Computed values

compound	space group	system	functional	result	experiment
monoclinic Sr2CdMoO6	C2/m	-	HSE06	calculated least direct gap 3.79 eV	-
Fe3O4	I212121	-	r²SCAN+U	largest atomic moment 3.94 μB; magnetisation 0.61 T; lead of parallel spins over the best other order -183.5 meV per magnetic atom	Fe3O4 (Fd-3m): ordered moment 3.82 μB (for Fe, A site, polarized neutron diffraction); Fe3O4 (magnetite, Fd-3m): saturation magnetisation 0.603 T (298 K)
rock-salt TaC	-	+1.6% biaxial strain in the (001) plane	PBEsol	density of states within about 0.2 eV of the Fermi level 0.322 states/eV per atom; mean Fermi velocity 9.403 10⁵ m/s; Drude plasma energy (mean over directions) 8.159 eV; Drude plasma energy (in the basal plane) 8.127 eV; Drude plasma energy (along c) 8.221 eV; resistivity times mean free path, ρλ (mean over directions) 7.033 10⁻¹⁶ Ω m²	unstrained TaC (Fm-3m): plasma energy 7.9 eV (fit to optical phase data)
3C-GeC	-	-	PBE+D3(BJ)	energy relative to the P63/mmc structure -507.6 meV/atom	-
orthorhombic LiNiSi2	Cmcm	-	r²SCAN	net magnetic moment 0.0 μB/atom	-
tetragonal Ca2InTaO6	I4/m	-	r²SCAN	calculated least direct gap 4.65 eV	-
rhombohedral LiIrTe2	R-3m	-	r²SCAN	density 8.07 g/cm³; energy above competing phases 134 meV/atom	-
YbMnB4	Cmmm	-	r²SCAN	largest atomic moment 2.04 μB; magnetisation 0.00 T; size of the spin polarisation at Fermi level 0.0 %; lead of parallel spins over the best other order -72 meV per magnetic atom	-
tetragonal Pd2HgH2	I4/mmm	-	r²SCAN	density 12.16 g/cm³; energy above competing phases 42 meV/atom; cohesive energy 2.77 eV/atom; states at Fermi level 0.196 per eV per atom	-
wurtzite GaN	P63mc	+0.75% biaxial strain in the (0001) plane	HSE06@PBE	calculated smallest direct gap 3.120 eV	unstrained GaN (hexagonal, P63mc): band gap 3.5 eV (0 K)
HfCrB2	Amm2	-	r²SCAN	net magnetic moment 0.0 μB/atom	-
triclinic AuTaF8	P-1	-	r²SCAN+rVV10	density 6.47 g/cm³; energy above competing phases 32 meV/atom; cohesive energy 4.45 eV/atom	-